| Crystal | Symmetry | System | Theory | Theoretical smallest valence-to-conduction band gap at the same k-point [eV] | measured |
|---|---|---|---|---|---|
| zinc blende LiI | - | - | GW (G0W0 from PBE) | 6.384 | LiI (Fm-3m): optical gap 5.94 eV (lowest exciton peak) |
| zinc blende InP | F-43m, No. 216 | uniaxial strain ∥ [001]: +2.4% | GW (G0W0 from PBE) | 1.061 | unstrained InP (F-43m): band gap 1.35 eV (300 K) |
| K2HgO2 | I4/mmm, No. 139 | uniaxial strain ∥ [110]: -1% | HSE06@PBE | 3.787 | - |
| wurtzite BP | P6_3mc, No. 186 | biaxially strained by -3.6% in the (11-20) plane, cell otherwise fixed | rSCAN | 2.482 | BP (F-43m): smallest direct gap 4.25 eV (film, photo- and electroreflectance) |
| cubic BaF2 | Fm-3m, No. 225 | pressurized to 12 GPa | GGA-PBEsol | 7.614 | BaF2 (fluorite, Fm-3m) at ambient pressure: smallest direct gap 11.0 eV (single crystal, Γ15-Γ1 interband transition, above exciton peak, reflection spectra) |
| KTlO2 | R-3m, No. 166 | - | DFT-LDA | 1.159 | - |
| half-Heusler HfNiSi | - | pressurized to 8 GPa | HSE06 hybrid DFT | 1.542 | - |
| 2H-CuInO2 | - | pressurized to 8 GPa | GGA-PBEsol | 0.888 | - |
| wurtzite CdS | P6_3mc, No. 186 | +0.5% (0001) biaxial strain | PBE0@PBE | 2.829 | unstrained CdS (P63mc): band gap 2.4 eV (bulk) |
| hexagonal La2O2S | P-3m1, No. 164 | +2.4% (0001) biaxial strain | DFT-LDA | 3.105 | - |
| cubic SrF2 | - | biaxially strained by -3.6% in the (001) plane, cell otherwise fixed | PW91 | 7.502 | - |
| wurtzite ZnO | - | pressurized to 4 GPa | GLLB-SC | 2.378 | ZnO (P63mc) at ambient pressure: band gap 3.4 eV (0 K) |